compound & symmetry & theory & optical anisotropy Δn & real part of the refractive index & experimental value \\
\hline
Zn4Si10O23F2 & C2, #5 & r2SCAN, of the electrons alone, at long wavelengths & 0.035 & 1.532 & - \\
ceria (CeO2) & - & r2SCAN, of the electrons alone, at long wavelengths & 0.000 & 2.633 & refractive index 2.2 (cubic, at 5000 nm) \\
TiSnO4 & Cmm2 & r2SCAN, of the electrons alone, at long wavelengths & 0.222 & 2.250 & - \\
CsReO4 & P213, #198 & PBE0, of the electrons alone, at long wavelengths & 0.000 & 1.499 & - \\
Ca2V3O8 & C2/m, #12 & HSE06, on the structure from r2SCAN+U, of the electrons alone, at long wavelengths & 0.389 & 2.082 & - \\
Ba3CrO6 & Cmc21, #36 & r2SCAN, of the electrons alone, at long wavelengths & 0.234 & 1.999 & - \\
Sr2Nb2O7 & Cmc21 & HSE06, of the electrons alone, at long wavelengths & 0.103 & 2.017 & refractive index 2.16 (at 589 nm, middle principal value) \\
Y2HgO4 & C2/m, #12 & r2SCANh, of the electrons alone, at long wavelengths & 0.134 & 2.042 & - \\
HgTeI & C2/m, #12 & r2SCAN, of the electrons alone, at long wavelengths & 0.660 & 2.935 & - \\
Sr2Zr7O16 & P-1, #2 & r2SCAN, of the electrons alone, at long wavelengths & 0.032 & 2.140 & - \\
Ac2O3 & P-3m1 & r2SCAN, of the electrons alone, at long wavelengths & 0.012 & 2.046 & - \\
SmScO3 & Pnma, #62 & r2SCAN, of the electrons alone, at long wavelengths & 0.057 & 2.114 & SmScO3 (Pnma): refractive index 2.07 (film, ellipsometry at 400 nm) \\